Computed values

Formula, Symmetry, Case, Functional, Remark, Sommerfeld parameter γ [mJ/(mol K²)], experimental value
CoPtNi3Al5, I4/mmm, -, PBEsol+DMFT, -, 16.49, -
Ru5AgCo4, #123, -1% strain applied along the [100] axis, PBEsol+DMFT, -, 56.61, -
Mo3TiNb2, #35, -, PBEsol+DMFT, -, 18.330, -
AgTiZr, -, "film, in (101) orientation,, with a thickness of about 10 Å", PBEsol+DMFT, -, 11.472, -
FeSrN2, #64, -, PBEsol+DMFT, -, 12.796, -
AuNi, #129, -, PBEsol+DMFT, -, 15.118, -
Co3NiAl4, P3m1, -, PBEsol+DMFT, -, 52.304, -
GaCo2W, #123, -, PBEsol+DMFT, -, 6.348, -
MoHfTa2P4, #156, -, PBEsol+DMFT, -, 5.176, -
HfCo2Ga, Fm-3m, -, PBEsol+DMFT, -, 25.548, -
CoGe, #62, -, PBEsol+DMFT, -, 5.448, -
CoV7, #229, -, PBEsol+DMFT, -, 32.544, -
TiAl2, P6422, -, PBEsol+DMFT, -, 10.521, -
NiLa2Sb, #38, in the unit cell of Sc2NiSb, PBEsol+DMFT, -, 7.576, -
Ni2Co2Cr, #12, -, PBEsol+DMFT, -, 48.650, -
NbW2Ta3, #123, -, PBEsol+DMFT, -, 14.124, -
rhombohedral NiLaO3, -, -1.2% strain applied along the [1-100] axis, PBEsol+DMFT, "doubtful: the cells may differ in a second way, such as a distortion that only some of them made, so their differences needn't come from the stated change", 9.410, NiLaO3 (R-3c): Sommerfeld coefficient 11.7 mJ/(mol K²) (on a single crystal)
Pb3Ni2IrLa3, #189, (0001)-plane biaxial strain: -1.5%, PBEsol+DMFT, -, 12.168, -
Nb3VAs4Te4, C2, at 8 GPa, PBEsol+DMFT, -, 63.10, -
Pb2V6O, #164, in the unit cell of Ti6Pb2O, PBEsol+DMFT, -, 28.863, -
D019 Co3W, #194, -, PBEsol+DMFT, -, 17.996, -
Co5Cu3, R-3m, +2.25% biaxial strain in the (0001) plane, PBEsol+DMFT, -, 188.24, -
NiPt2, #139, "(001) facet, t_film = 16.5 Å", PBEsol+DMFT, -, 20.475, -
C15 V2Ta, #227, -, PBEsol+DMFT, -, 17.454, -
W4Ti5, #139, -, PBEsol+DMFT, -, 34.515, -
SnPd7, #225, -, PBEsol+DMFT, -, 17.144, -
β-AlCo, -, -, PBEsol+DMFT, -, 2.090, -
YRu2GeP, I4mm, -, PBEsol+DMFT, -, 4.235, -
HfTiCr4, F-43m, 1 + 1 superlattice, PBEsol+DMFT, -, 9.276, -
TaV2MoS6, R3, at 5 GPa, PBEsol+DMFT, -, 57.20, -
AlB2-type CrB2, P6/mmm, "+2.25% biaxial strain in the (11-20) plane, other dimensions held", PBEsol+DMFT, -, 22.923, "CrB2 (P6/mmm): Sommerfeld coefficient 12.99 mJ/(mol K²) (at a low temperature, from the heat capacity, on a single crystal)"
Cu2Ni3Co, #156, -, PBEsol+DMFT, -, 59.088, -